DFT results

Compound; Space group; lab value; Theory; Remark; Result
anti-CdCl2-type Y2C; -; -; DFT (PBE); -; "largest atomic moment 0.04 μB; magnetisation 0.07 T; size of the spin polarisation at Fermi level 12 %; lead of parallel spins over the best other order 8 meV per magnetic atom"
CuCo2O4; R3m, No. 160; -; r2SCAN meta-GGA; -; "largest atomic moment 2.38 μB; magnetisation 0.00 T; size of the spin polarisation at Fermi level 0.0 %; lead of parallel spins over the best other order -26 meV per magnetic atom"
LuNi5; P6/mmm; -; DFT (PBE); -; "largest atomic moment 0.41 μB; magnetisation 0.23 T; size of the spin polarisation at Fermi level 40 %; lead of parallel spins over the best other order 7 meV per magnetic atom"
AgFePdF6; R3, No. 146; -; r2SCAN+U; -; "largest atomic moment 4.02 μB; magnetisation 0.27 T"
K3Ni2F8; Amm2; -; r2SCAN+U; the magnetic order is undecided; "largest atomic moment 1.73 μB; magnetisation 0.00 T; lead of parallel spins over the best other order -48 meV per magnetic atom"
PuB; I4/mmm, No. 139; -; DFT (PBE); -; "largest atomic moment 4.21 μB; magnetisation 0.00 T; size of the spin polarisation at Fermi level 0.0 %; lead of parallel spins over the best other order -135 meV per magnetic atom"
Sr2Co2O5; I-42m, No. 121; SrCoO2.5 (Ima2): ordered moment 3.12 μB (for Co, give or take 0.13, the larger of two, on the octahedral site, at 10 K, by neutron diffraction, on a powder); r2SCAN+U; -; "largest atomic moment 2.72 μB; magnetisation 0.00 T; lead of parallel spins over the best other order -226 meV per magnetic atom"
Mn3IrPd2; P4/mmm, No. 123; -; DFT (PBE); -; "largest atomic moment 3.74 μB; magnetisation 0.00 T; size of the spin polarisation at Fermi level 0.0 %; lead of parallel spins over the best other order -319 meV per magnetic atom"
cubic quadruple perovskite PrMn7O12; -; -; r2SCAN+U; 4f moments left out; "largest atomic moment 3.57 μB; magnetisation 1.56 T; size of the spin polarisation at Fermi level 100 %; lead of parallel spins over the best other order 20 meV per magnetic atom"
Fe2VO4F2; P21, No. 4; -; r2SCAN+U; -; "largest atomic moment 3.93 μB; magnetisation 0.12 T; lead of parallel spins over the best other order -124.2 meV per magnetic atom"
Cs2MnBr4; Pnma, No. 62; -; r2SCAN+U+rVV10; -; "largest atomic moment 4.38 μB; magnetisation 0.00 T; lead of parallel spins over the best other order -1 meV per magnetic atom"
MgCrMoO4; Imma, No. 74; -; r2SCAN+U; -; "largest atomic moment 2.46 μB; magnetisation 0.00 T; lead of parallel spins over the best other order -126 meV per magnetic atom"
TiFe; P63/mmc, No. 194; -; r2SCAN meta-GGA; -; "largest atomic moment 2.24 μB; magnetisation 0.48 T; size of the spin polarisation at Fermi level 9 %"
K2NiF4-type Eu2TiO4; -; -; r2SCAN meta-GGA; -; "largest atomic moment 6.57 μB; magnetisation 1.74 T; size of the spin polarisation at Fermi level 86 %; lead of parallel spins over the best other order 6 meV per magnetic atom"
Li5Ni2Fe2O10; C2; -; r2SCAN+U; -; "largest atomic moment 3.93 μB; magnetisation 0.50 T"
Tl2CoF4; I4/mmm, No. 139; -; r2SCAN meta-GGA; -; "largest atomic moment 2.57 μB; magnetisation 0.00 T"